Task: estimate the DFT-r2SCAN result for LiCrO4 (Cmcm).
Answer: energy of formation -1.6 eV/atom

Task: estimate the r2SCANh result for Yb₃(PO₄)₂ (R3̄m, No. 166).
Answer: calculated least direct gap 1.58 eV, density 7.78 g/cm³ and energy above competing phases 98 meV/atom

Q: What does optB86b-vdW give for Pb₂HgBr₆ (C2/m, No. 12)?
A: The volume is 33 Å³/atom.

Experimentally, La2O3 (P-3m1) at ambient pressure has a band gap of 5.4 eV.
Q: What does DFT-r2SCAN give for hexagonal La₂O₃ (P3̄m1, No. 164) (at 6 GPa)?
A: The calculated band gap is 4.2 eV.

Measurements on MgH2O2 (P-3m1) find a formation enthalpy of -924.7 kJ/mol, or -1.917 eV/atom (trigonal, 298 K).
Task: estimate the MACE-MPA-0+D3(BJ) (machine-learned potential) result for brucite MgH₂O₂.
Answer: energy of formation -2.0 eV/atom

Task: estimate the LDA (rigid bands) result for F|Ge1Si1|H at +0.9% strain with 15×10¹² electrons per cm².
Answer: Stark shift of the gap 24 meV

Task: estimate the DFT-r2SCAN result for SrZrN₂ (P4/nmm, No. 129).
Answer: net moment 0.0 μB/atom

Task: estimate the DFT-r2SCAN result for Li₅CuN₂ (Immm, No. 71).
Answer: net moment 0.0 μB/atom

Task: estimate the DFT-r2SCAN result for Cs₃GdCu₂S₄ (R3̄m, No. 166).
Answer: volume 27 Å³/atom

When CdTe (F-43m) is measured, the volume is 34.01 Å³/atom (diffraction).
Q: What does DFT-PBEsol give for wurtzite CdTe?
A: The volume is 34 Å³/atom.

Q: What does r2SCAN+rVV10 give for GdZrSb (I4/mmm, No. 139)?
A: The volume is 26 Å³/atom.

Task: estimate the DFT-PBEsol result for VCrB₄ (R3m, No. 160).
Answer: energy of formation -0.6 eV/atom

Task: estimate the DFT-r2SCAN result for ZnBe₃Te₄ (P4̄m2, No. 115) (remark: without LO-TO splitting).
Answer: top optical phonon 513 cm-1

Task: estimate the PBEsol+DMFT at 600 K, paramagnetic result for Ra₂NiRhO₆ (Fm3̄m, No. 225) (double counting: following, kelvin: 600).
Answer: gap of the paramagnet by DMFT 0.7 eV, paramagnet's largest lasting local moment along one axis by DMFT 2.0 μB and largest instantaneous local moment along one axis by DMFT 2.42 μB

Q: What does learned potential, on a structure that it relaxed and DFT didn't give for the (001) surface of MgCu₃ (Pmmn, No. 59)?
A: The adsorption energy of C by a learned potential, which relaxed the structure is 3.45 eV, the adsorption energy of CO by a learned potential, which relaxed the structure is -0.44 eV and the adsorption energy of C less that of CO by a learned potential, which relaxed the structure is 3.89 eV.

Task: estimate the CHGNet 0.3.0 (machine-learned potential) result for K2NaRhF6 (Fm-3m).
Answer: shear modulus (Hill average) 14.56 GPa, Young's modulus (Hill average) 39.14 GPa, elastic constant C11 74.80 GPa, elastic constant C12 25.32 GPa, elastic constant C44 10.06 GPa and Poisson's ratio (Hill average) 0.344

Q: What does DFT-PBEsol give for Al₃Sb₂As (I4̄m2, No. 119)?
A: The density is 4.080 g/cm³, the mean distance to the nearest neighbour is 2.581 Å, the lattice constant a is 4.253 Å, the lattice constant c is 17.98 Å and the mean distance from the Sb site to its 4 nearest neighbours is 2.646 Å.

Q: What does DFT-r2SCAN give for KCa₉ (P4/mmm, No. 123)?
A: The density is 1.46 g/cm³, the cohesive energy is 1.92 eV/atom and the states at Fermi level is 1.172 per eV per atom.

Task: estimate the DFT-r2SCAN result for KOsO₃ (R3̄m, No. 166).
Answer: volume 14 Å³/atom

Q: What does MACE-MPA-0 (machine-learned potential) give for NaNCO (R3m, No. 160) (biaxial ε∥ = -0.75%, (0001) plane)?
A: The energy relative to the unstrained cell is 0.216 meV/atom and the mean in-plane stress, positive in tension is -0.309 GPa.

Task: estimate the DFT-PBE result for HfTiB2 (P4/mmm) (on the lattice of HfTiC2).
Answer: density of states within about 0.2 eV of the Fermi level 0.501 states/eV per atom and mean Fermi velocity 6.697 10⁵ m/s

Q: What does r2SCAN, of the electrons alone give for K₆PdTe₂ (P6̄, No. 174)?
A: The birefringence is 0.272 and the refractive index is 2.209.

Task: estimate the DFT-r2SCAN result for Hf₃Ta₂Ir₃ (P4mm, No. 99).
Answer: density 17.43 g/cm³, energy above competing phases 133 meV/atom, cohesive energy 7.74 eV/atom and states at Fermi level 0.61 per eV per atom

Task: estimate the the Bethe-Salpeter equation (on r2SCAN's bands) result for PdSBrCl (P-1).
Answer: total oscillator strength of the first bright exciton 0.22 per nm³, height of the lowest singlet exciton above the lowest triplet 284.4 meV, best-polarised oscillator strength of the first bright exciton 0.7 per nm³, binding energy of the lowest singlet exciton by the Bethe-Salpeter equation 0.620 eV and height of the first bright exciton above the lowest singlet 262 meV